Simulation summary

FeCr(PO4)2 (space group #146)
functional: r2SCAN+U
conduction-band effective mass parallel to the ab plane: 12 mₑ
me*[001]: 4.7 mₑ

YbFe6Ge6 (space group #191)
functional: DFT (r2SCAN)
bulk modulus B0: 127 GPa

La3GaO6 (space group #36)
functional: DFT (r2SCAN)
electron polaron coupling constant α: 2.38
electron polaron stabilization energy: 149 meV
m*_pol (electron): 1.1 mₑ
mean polar LO phonon energy: 61 meV

WMoS3Se (space group #12), two-dimensional crystal, 3L
functional: HSE06+D3(BJ)
electron effective mass: 0.43 mₑ

BaZnOS (space group #63)
functional: r2SCAN+rVV10
volume: 19.2 A^3/atom
experiment: volume 19.47 Å³/atom (240 K, diffraction)

Rb3KTe2 (space group #115)
functional: DFT (r2SCAN)
calculated smallest direct gap: 2.353 eV

Y2PtNiC (space group #123)
functional: DFT-LDA
electronic density of states near the Fermi level (within about 0.4 eV): 0.494 states/eV per atom

LiCo2O4 (space group #15)
functional: r2SCAN+U
formation energy: -1.40 eV/atom

Ni3Pt2Al4 (space group #12)
functional: DFT (r2SCAN)
interband ε2 at 0.5 eV: 57
interband ε2 at 0.75 eV: 39
interband ε2 at 1 eV: 30
interband ε2 at 1.25 eV: 19
interband ε2 at 1.5 eV: 16
interband ε2 at 2 eV: 13

Hf3PdPt2In2Al (space group Amm2)
functional: DFT (r2SCAN)
plasma energy ħω_p: 3.04 eV
root-mean-square Fermi velocity: 5.43 ×10⁵ m/s
product of resistivity and mean free path: 29.1 ×10⁻¹⁶ Ω m²
minimum plasma energy ħω_p: 0.85 eV
max. plasma freq.: 5.11 eV
resistivity–mean free path product along the best axis: 10.3 ×10⁻¹⁶ Ω m²

In5Al2As7 (space group R3m)
functional: PET-OMat-S (machine-learned potential)
softest optical mode frequency at q = 0 (negative if unstable): 26.68 1/cm
average κL at 300 K: 13.29 W/(m·K)
κ_lat ⊥ c at 300 K: 14.82 W/(m·K)
c-axis lattice thermal conductivity at 300 K: 10.23 W/(m·K)
average lattice thermal conductivity of the isotopically pure crystal at 300 K: 13.31 W/(m·K)

trigonal LiNbO3
functional: revPBE+D3
bulk modulus B0: 115 GPa
experiment: bulk modulus 115.4 GPa (single crystal, 298 K, constant E, Reuss value from measured single-crystal elastic constants)

SrGa2Se4 (space group #66)
functional: r2SCAN+rVV10
mass-specific heat capacity at 300 K: 0.309 kJ/(kg K)

Cs2PdTe2 (space group #71)
functional: r2SCAN+rVV10
volume: 37.9 A^3/atom

film of MgGeP2 (001) on ZnSe (100)
functional: r2SCAN+rVV10 with HSE06 band edges
VBO (MgGeP2 relative to ZnSe): -0.0779 eV
CBO (MgGeP2 relative to ZnSe): -0.334 eV

VHTeSe (space group R3m)
functional: r2SCAN+rVV10
conduction-band density-of-states effective mass: 2.7 mₑ
NC (300 K): 1.1e+20 per cm³
energy separation to the next conduction band: 0.57 eV
effective mass (holes): 1.4 mₑ
valence band DOS mass: 3.0 mₑ
effective DOS Nv (T = 300 K): 1.3e+20 per cm³